DFT results

When interstitial Zn (Zn_i) in brannerite-type ZnV2O6 (Δμ at the growth limit of lowest defect ΔHf) is calculated with r2SCAN with HSE06 band edges (remark: further charges may be stable), the E_f(q = +2, EF = E_VBM) is -3.12 eV and the E_f(q = +1, EF = E_VBM) is -0.61 eV.
When ordered CaGe0.5Si0.5 in P21/m is calculated with r²SCAN, the principal EFG component Vzz at the Ge site is -9.41 ×10²¹ V/m², the asymmetry parameter η of the Ge EFG tensor is 0.73, the Ge quadrupolar coupling constant CQ (absolute value) is 44.6 MHz, the highest NQR transition frequency for Ge is 7.10 MHz, the principal EFG component Vzz at the Si site is -3.98 ×10²¹ V/m² and the asymmetry parameter η of the Si EFG tensor is 0.77.
We ran r2SCAN+rVV10 on Ia-3 Gd2O3(110) on Ia-3 Y2O3(110) and found that its ideal work of separation is 3.05 J m⁻², its shortest distance across the interface is 2.25 Å and its interface dipole (ID) is -0.24 eV.
We ran r2SCAN+U+rVV10 on Cs3Mn2Br2Cl5 in I4/mmm and found that its E above hull is 0.0 meV per atom and its ρ_calc is 3.86 g/cm³.
When Cs2AuAs in Cmcm (at p = 2 GPa) is calculated with HSE06, the calculated Eg is 1.34 eV.
We ran HSE06 + SOC on 3R-Lu2CCl2 and found that its thermopower of the undoped material at 900 K assuming DOS-proportional scattering is -934 μV K⁻¹.
When CoNi14Ga in Amm2 is calculated with r²SCAN, the magnetization is 0.74 T and the spin polarization at EF is -68 %.
We ran r²SCAN on Y3Au4Ga2 in C2/m and found that its density of states at the Fermi energy including spin-orbit interaction is 0.47 per eV per atom.
When Si5C3 in Amm2 (at p = 4 GPa) is calculated with PBEsol, the lattice parameter along the a axis is 2.762 Å, the unit-cell edge length b is 6.487 Å, the c-axis length is 10.52 Å, the ρ_calc is 3.108 g/cm³, the average nearest-neighbour interatomic distance is 1.819 Å and the d_min(Si–first shell) is 1.842 Å.
When NaAlS2 in I-42d is calculated with r²SCAN, the shear modulus is 14 GPa and the elastic modulus (E) is 38 GPa.
When Li2AgYBr6 in C2 is calculated with r2SCAN+rVV10, the formation energy per atom is -1.62 eV atom⁻¹.
When SrMnOS in Pnma is calculated with r²SCAN, the Mn quadrupolar coupling constant CQ (absolute value) is 55.5 MHz, the highest NQR transition frequency for Mn is 16.2 MHz, the principal EFG component Vzz at the O site is 3.07 ×10²¹ V/m², the asymmetry parameter η of the O EFG tensor is 0.57, the O quadrupolar coupling constant CQ (absolute value) is 1.90 MHz and the highest NQR transition frequency for O is 0.541 MHz.
When CaMn7O12 in Im-3 (at 300 kelvin) is calculated with r2SCAN+U (remark: metallic, and in good metals electrons carry most of the heat; the lattice part leaves out scattering by electrons, so may be too high), the phonon thermal conductivity of the isotopically pure crystal is 4.4 W/m-K, the heat capacity at constant volume (Cv) is 3.23 MJ/(m³ K), the heat-capacity-weighted anharmonic phonon linewidth as a percentage of frequency is 3.5 and the cubic-to-harmonic force ratio in percent at classical thermal displacements is 15.
We ran r2SCAN+U on MgAlVO4 in Imma and found that its me* along c is 3.3 m₀, its electron effective mass along [010] is 3.7 m₀ and its me* along a is 6.0 m₀.
When NiPd6Ga2 in Fmmm is calculated with r²SCAN, the Fermi-level density of states is 0.40 per eV per atom.
When the (10-10) Rh2Al5 surface in P63/mmc (terminated by half a layer of Al, with Al beneath) is calculated with r²SCAN, the electron work function is 4.41 eV.
When TiNi4Ga3 in P4/mmm is calculated with r²SCAN, the number of electrons in occupied 4p states per Ga atom is 2.5 and the occupied Ga 4p band center relative to the Fermi level is -4.31 eV.
When In2SiF6 in P63mc is calculated with r²SCAN, the in-plane electron effective mass m*ab is 1.5 m₀ and the me* along c is 0.94 m₀.
We ran r2SCAN+U on Na2VOF4 in C2/c and found that its isochoric specific heat capacity (298 K) is 0.879 J/(g K).
When Sr2PtAuIn4 in Amm2 is calculated with r²SCAN, the Fermi-level density of states is 0.40 per eV per atom.
We ran r²SCAN on the 121Sb Mössbauer parameters of FeSnSbO6 in P-31c and found that its δ(Sb) relative to InSb is 7.86 mm/s, its Sb quadrupole interaction eQV_zz is -2.10 mm/s, its principal EFG component Vzz at the Sb site is 4.80 ×10²¹ V/m² and its asymmetry parameter η of the Sb EFG tensor is 0.00.
When Sr2RhAuN in P4/mmm is calculated with r²SCAN (remark: metallic, and in good metals electrons carry most of the heat), the electronic contribution to the thermal conductivity at 300 K (Wiedemann–Franz law) is 96 W/m-K, the Pugh's ratio B/G is 1.99, the longitudinal speed of sound is 4.09 km s⁻¹, the shear sound velocity is 2.24 km s⁻¹, the mean sound speed is 2.50 km s⁻¹, the Debye temperature θD is 266 K and the minimum lattice thermal conductivity is 0.61 W/m-K.
We ran rev-vdW-DF2 on a sheet of SnGeSe3 in P-31m (2 layers) and found that its cleaving energy is 0.32 J m⁻².
We ran r2SCAN with HSE06 band edges on a Ga-on-As antisite (Ga_As) in alpha-quartz-type GaAsO4 in P3121 and found that its (-/2-) defect level above the top of the valence band is 3.25 eV and its (-/2-) defect level below the bottom of the conduction band is 2.16 eV.
When SrCoCuGe2 in I-4m2 is calculated with r²SCAN, the Drude plasma frequency is 2.72 eV, the r.m.s. Fermi speed is 3.23 ×10⁵ m/s, the product of resistivity and mean free path is 24.1 ×10⁻¹⁶ Ω m², the minimum unscreened plasma frequency is 2.69 eV, the largest intraband plasma frequency is 2.78 eV and the product of bulk resistivity and mean free path (ρ0λ) along the optimal axis is 23.7 ×10⁻¹⁶ Ω m².
We ran r2SCAN+rVV10 shifted to the HSE06 gap on C10H9ClN2O4 in Pc and found that its refractive index (589 nm, 33° from c) is 1.55, its refractive index at 589 nm in a direction 22° from the a axis is 1.89 and its index of refraction along b at a wavelength of 589 nm is 2.12.
We ran r2SCAN+rVV10 on ordered Ba0.25Sr0.5Ca0.25Se in P2/m and found that its average volume of barium atoms by Bader partitioning is 26.4 Å^3, its average volume of strontium atoms by Bader partitioning is 19.7 Å^3, its average volume of calcium atoms by Bader partitioning is 15.1 Å^3 and its average volume of selenium atoms by Bader partitioning is 41.3 Å^3.
We ran r²SCAN on CaAgGa in Pnma and found that its Ca 3d contribution to N(EF) in states per eV per Ca atom is 0.37, its Ag 4d contribution to N(EF) in states per eV per Ag atom is 0.059, its Ga 4s contribution to N(EF) in states per eV per Ga atom is 0.038 and its Ga 4p contribution to N(EF) in states per eV per Ga atom is 0.72.
When MgV4O10 in P-1 is calculated with r2SCAN+U, the net magnetization is 0.13 Bohr magnetons per atom.
When ZrNi4Sn in F-43m is calculated with PBEsol+DMFT, the maximum dynamically screened moment of a d shell in the paramagnetic state is 0.112 μ_B, the maximum instantaneous local moment of a d shell is 1.020 μ_B and the quasiparticle mass enhancement factor m*/mb is 1.437.
We ran r²SCAN on MnCo2Ni8 in C2/m and found that its Drude plasma frequency is 5.30 eV, its r.m.s. Fermi speed is 3.94 ×10⁵ m/s, its product of resistivity and mean free path is 10.6 ×10⁻¹⁶ Ω m², its minimum unscreened plasma frequency is 5.04 eV, its largest intraband plasma frequency is 5.57 eV and its product of bulk resistivity and mean free path (ρ0λ) along the optimal axis is 9.86 ×10⁻¹⁶ Ω m².
We ran HSE06 on α-CdIn2Se4 and found that its calculated Eg (direct) is 1.82 eV, its calculated band gap including spin-orbit coupling is 1.69 eV and its calculated minimum direct band gap with spin-orbit coupling is 1.69 eV. When it is measured, the smallest direct gap is 1.72 eV (pseudocubic, 300 K, optical) and the band gap is 1.55 eV (photocurrent spectral response in a photoelectrochemical cell).